Computed values

According to DFT (PBEsol), B3 AlP has an average volume per atom of 20.5 Å3/atom.
At the DFT (PBEsol) level, rock-salt BaSe shows an average volume per atom of 35.1 Å3/atom. When BaSe (Fm-3m) is measured, the volume is 35.94 Å³/atom (diffraction).
At the PET-OMAD-S (machine-learned potential) level, half-Heusler NiYSb shows an average volume per atom of 20.6 Å3/atom. In experiments on it, the volume is 20.96 Å³/atom (diffraction).
At the SevenNet-0 (machine-learned potential) level, Ag3AsS3 (C2/c) (-1% uniaxial strain along [001]) shows an average volume per atom of 22.7 Å3/atom. When unstrained Ag3AsS3 (C2/c) is measured, the volume is 21.45 Å³/atom (diffraction).
At the r2SCAN meta-GGA level, 3R-CaSi₂ (R3̄m) (+2.4% uniaxial deformation along [112̄0]) shows an average volume per atom of 22.7 Å3/atom. Measurements on unstrained CaSi2 (P-3m1) find a volume of 22.25 Å³/atom (diffraction).
According to DFT (PBEsol), antifluorite K₂S (pressure: 8 GPa) has an average volume per atom of 25.8 Å3/atom. Experiment gives K2S (Fm-3m) at ambient pressure a volume of 33.65 Å³/atom (diffraction).
At the r2SCAN meta-GGA level, rhombohedral GeTe (under biaxial strain of +1.6% in the (0001) plane) shows an average volume per atom of 28.3 Å3/atom. Measurements on unstrained GeTe (Fm-3m) find a volume of 26.81 Å³/atom (diffraction).
At the r2SCAN meta-GGA level, Sc2GaO3(BO3) (P21/m) shows an average volume per atom of 11.5 Å3/atom.
At the DFT (PBE) level, Li2SbBr4 (I4/mmm) shows an average volume per atom of 27.7 Å3/atom.
According to DFT (PBE), hexagonal MnLaGe₃ (P6₃/mmc) has an average volume per atom of 19.3 Å3/atom.
At the r2SCAN meta-GGA level, tetragonal Al₂GaY₅Si₇ (I4₁) shows an average volume per atom of 19.7 Å3/atom.
At the HSE06+D3 level, monoclinic GaLiBr₄ (P2₁/c) shows an average volume per atom of 27.1 Å3/atom.